Formula	Space group	System	measured	Theory	Remark	Result
monoclinic titanium nickel phosphide (Ti3Ni7P4)	C2/m	-	-	r2SCAN	-	product of resistivity and electron mean free path along the least favourable axis 31.3 ×10⁻¹⁶ Ω m²
tetragonal Ba4AsTe2I	I4/mmm	-	-	GW (G₀W₀@r2SCAN)	-	calculated bandgap 1.7 eV
MgCdZn2S4	I-42m	-	-	r2SCAN	-	bulk modulus B 68 GPa
monoclinic calcium aluminum nitride (Ca3AlN3)	P2_1/c	-	-	r2SCAN+rVV10	-	net magnetization 0.0 μB/atom
silicon	-	B_{Si}–As_{Si} pair	-	r2SCAN	-	binding energy Eb for As_{Si}^1+ + B_{Si}^1- -> (As_{Si}–B_{Si})^0 (> 0 is attractive) 0.35 eV
orthorhombic dysprosium zinc sulfide (Dy2ZnS4)	Pnma	Mg_{Dy}, 4a position (0, 0, 0), optimal growth conditions for forming this defect	-	r2SCAN with HSE06 band edges	-	defect formation energy at the valence band maximum (q = +3) 0.45 eV; defect formation energy at the valence band maximum (q = +2) 1.06 eV; defect formation energy at the valence band maximum (q = +1) 1.63 eV; defect formation energy at the valence band maximum (q = 0) 1.34 eV; defect formation energy at the valence band maximum (q = -1) 1.77 eV
rhombohedral intermetallic Ag3Zn8Ga2	R-3m	-	-	r2SCAN	-	imaginary dielectric function ε2 (interband only) at 0.5 eV 111; imaginary dielectric function ε2 (interband only) at 0.75 eV 89; imaginary dielectric function ε2 (interband only) at 1 eV 69; imaginary dielectric function ε2 (interband only) at 1.25 eV 48; imaginary dielectric function ε2 (interband only) at 1.5 eV 41; imaginary dielectric function ε2 (interband only) at 2 eV 27
tetragonal rubidium lithium gold hydride (Rb2LiAuH6)	I4/mmm	-1% uniaxial deformation along [100]	-	GLLB-SC	doubtful	harmonic average of the effective mass of holes over crystal directions 1.175 m_e
orthorhombic intermetallic V15Co	Cmmm	-	V0.9375Co0.0625 (alloy, Im-3m): shear modulus = 52.5 GPa (ultrasonic pulse-echo)	MACE-MPA-0 (machine-learned potential)	-	polycrystalline shear modulus in the Voigt-Reuss-Hill approximation 41.57 GPa; modulus of elasticity (Hill average) 116.3 GPa; Poisson's ratio from the Hill-averaged bulk and shear moduli 0.399
cubic intermetallic Ca2ZnSn	Fm-3m	-	-	r2SCAN	-	volume per atom 27 Å3/atom
orthorhombic intermetallic Ti3In	Cmcm	-	-	BEEF-vdW	doubtful: the average over energy may be far from the value at the Fermi level itself, and can even change the other way	mean density of states in a window of roughly ±0.2 eV centred on EF 1.004 states/eV per atom
monoclinic K2ThI5Br	Cm	-	-	rVV10	doubtful: the cell and its end members may not have kept one structure	formation energy referenced to the P-31m phases of K2ThI6 and K2ThBr6 0.697 meV atom⁻¹
V3GaAl	C2/m	-	-	r2SCAN	-	n(Al 3p) per atom summed over filled states 2.4; mean energy of the filled aluminum 3p states measured from the Fermi level -3.13 eV
tetragonal intermetallic TaPt8	I4/mmm	-	-	EAM (force field)	without LO-TO splitting	highest-frequency Γ mode without LO–TO splitting 145 cm-1
rhombohedral zirconium vanadium carbide (ZrV2C2)	R-3m	-	-	PET-MAD-S 1.6 (machine-learned potential)	-	lowest optical phonon frequency at Γ (imaginary shown as negative) 129.9 cm-1
rhombohedral cadmium metasilicate	R-3	-	-	PET-OMat-S (machine-learned potential)	-	polycrystalline shear modulus in the Voigt-Reuss-Hill approximation 60.32 GPa; modulus of elasticity (Hill average) 161.1 GPa; elastic stiffness constant C11 332.7 GPa; elastic stiffness constant C12 130.6 GPa; elastic stiffness constant C13 83.91 GPa; elastic stiffness constant C33 237.0 GPa
KCl(110) deposited on hexagonal CdSe(11-20), fit 2	-	-	-	r2SCAN+rVV10	-	interfacial work of separation 0.285 J m⁻²; d_min (film–substrate) 2.70 angstrom; interface dipole -1.18 eV
Ag4GeTe4	Cmcm	-	-	r2SCAN+rVV10	-	plasma energy 0.44 eV; rms band velocity at the Fermi level 2.38 ×10⁵ m/s; electrical resistivity times electron MFP 686 ×10⁻¹⁶ Ω m²; smallest intraband plasma frequency 0.29 eV; maximum plasma frequency 0.64 eV; ρ × λ (best axis) 330 ×10⁻¹⁶ Ω m²
trigonal rubidium sodium lead antimonide (RbNaPb2Sb2)	P3m1	-	-	r2SCAN	-	calculated lowest direct bandgap 0.650 eV
CeHf3O8	P-1	self-trapped hole	-	r2SCAN	-	stabilisation energy of the self-trapped state 0.51 eV; level position above the VBM 1.44 eV; energy cost of the lattice distortion 0.93 eV; migration barrier 0.15 eV
tetragonal copper mercury oxide (Cu2HgO4)	I4_1/a	Cr_{Cu}	-	r2SCAN with HSE06 band edges	further charges may be stable	unpaired electron count at charge +3 0.00; unpaired electron count at charge +2 1; unpaired electron count at charge +1 2
orthorhombic manganese rhodium silicide (MnRhSi)	Pnma	-	-	r2SCAN	-	elastic stiffness C44 97.4 GPa; elastic stiffness C55 77.9 GPa; elastic stiffness C66 101 GPa
monoclinic lithium cobalt hafnium oxide (Li4CoHfO6)	C2	-	-	r2SCAN+U	-	b-axis hole effective mass 4.6 m_e; hole mass mh at 7 degrees from [101] 4.8 m_e; hole mass mh at 7 degrees from [10−1] 7.6 m_e
Lu3Al5O12	Ia-3d	-	band gap = 7.0 eV (garnet)	r2SCAN	-	r2SCAN band gap without spin-orbit coupling 5.29 eV
trigonal zinc manganese oxide (ZnMnO2)	P3m1	-	-	r2SCAN	-	maximum local moment m_max 3.87 Bohr magnetons; μ0M 0.00 T; lowest energy among non-FM spin configurations, referenced to FM -165 meV per magnetic atom
Sr6YGa(BO3)6	R-3	at 600 K	-	r2SCAN	-	frequency at which the normalised accumulated lattice thermal conductivity for 100 nm crystallites reaches 50% 57 cm-1; frequency at which the normalised accumulated lattice thermal conductivity for 100 nm crystallites reaches 90% 172 cm-1
Cs2InTiCl6	Immm	-	-	r2SCAN+U+rVV10	-	NN Ti–Cl separation 2.43 angstrom; NN In–Cl separation 2.95 angstrom; NN Cs–Cl separation 3.80 angstrom
tetragonal intermetallic Ba3Pd4Au4	I-42m	neutral N_{i}, 33-atom host supercell	-	HSE06	doubtful: the average over energy may be far from the value at the Fermi level itself, and can even change the other way	mean density of states in a window of roughly ±0.4 eV centred on EF 0.162 states/eV per atom
PbMoO3(SeO3)	P-1	-	-	r2SCAN	-	calculated hydrostatic deformation potential of the lowest direct gap (dE/d ln V) 2.55 eV; B 41.8 GPa
Na(110) bonded to Sr-terminated SrZrO3(101) (orthorhombic perovskite structure)	-	-	-	r2SCAN+rVV10 with HSE06 band edges	-	n-type SBH 1.32 eV
tetragonal intermetallic La6AgIn	I4/mmm	-	-	r2SCAN	-	L* value 87; redness (a*) -3; CIE 1976 b* coordinate 4; chroma in the CIE L*a*b* colour space 5
KHg5Cl11	C2/m	-	-	r2SCAN+rVV10	-	NN Hg–Cl separation 2.32 angstrom; NN K–Cl separation 3.21 angstrom